crystal & space group & system & lab value & method & remark & result \\
\hline
Y$_{2}$CoIn$_{8}$ & P4/mmm & - & band gap = 0 eV (a metal, no gap) & r2SCAN & - & calculated electronic band gap 0.00 eV \\
UZrS$_{3}$ & Pnma & - & - & r2SCAN & - & average QTAIM atomic volume of U 19.6 Å3; average QTAIM atomic volume of Zr 13.8 Å3; average QTAIM atomic volume of S 22.8 Å3 \\
Lu2Hf2O7 & C2/m & - & - & LDA & - & calculated electronic band gap 3.95 eV \\
BaPdBi & P$\bar{6}$m2 & - & - & r2SCAN+rVV10 & - & V$_{zz}$(Ba) -4.75 ×10²¹ V/m²; quadrupole asymmetry parameter for barium 0.00; magnitude of e²qQ/h at the Ba site 27.1 MHz; position of the highest-frequency peak in the barium NQR spectrum 13.5 MHz; V$_{zz}$(Pd) 5.96 ×10²¹ V/m²; quadrupole asymmetry parameter for palladium 0.00 \\
Cd$_{4}$ZnS$_{5}$ & I$\bar{4}$m2 & (001) biaxial strain, ε = -2.4% & - & WC & - & strain-induced change in total energy 4.827 meV atom⁻¹; average of the two in-plane principal stresses (tension taken as positive) -1.385 GPa \\
PdGeTe$_{4}$ & P2/m & - & - & rVV10 & doubtful: it relaxed to a cell whose proportions differ from the given one's by over 8% & lowest optical phonon frequency at Γ (imaginary shown as negative) 58.65 cm-1 \\
MgCd2Zn2Te5 & R3m & - & - & PBEsol & - & lowest optical phonon frequency at Γ (imaginary shown as negative) 21.81 cm-1 \\
Sr4SeS3 & C2/m & Li on Sr's site, site 4i at 0.37 0 0.13 & - & r2SCAN+rVV10 with HSE06 band edges & further charges may be stable & charge-state transition level (0/−) referenced to the VBM 0.61 eV; charge-state transition level (0/−) under the CBM 2.66 eV \\
LiPN$_{2}$ & I$\bar{4}$2d & 600 K & - & r2SCAN & - & a-axis κ$_{ph}$ within one 100 nm crystallite 13 W/(m·K); b-axis κ$_{ph}$ within one 100 nm crystallite 13 W/(m·K); lattice thermal conductivity along the c axis within a single 100 nm grain 14 W/(m·K) \\
Ag$_{2}$AuGa & P4/mmm & - & - & r2SCAN & - & elastic stiffness C11 124 GPa; elastic stiffness C12 118 GPa; elastic stiffness C13 90.1 GPa; elastic stiffness C33 129 GPa; elastic stiffness C44 27.9 GPa; elastic stiffness C66 43.3 GPa \\
Cd$_{2}$Sc$_{2}$O$_{5}$ & Pbam & - & - & r2SCAN+rVV10 & - & formation energy -2.70 eV per atom \\
K$_{3}$Re$_{2}$NCl$_{10}$ & I4/mmm & - & - & r2SCAN+rVV10 & - & average QTAIM atomic volume of K 21.2 Å3; average QTAIM atomic volume of Re 12.4 Å3; average QTAIM atomic volume of N 13.9 Å3; average QTAIM atomic volume of Cl 29.9 Å3 \\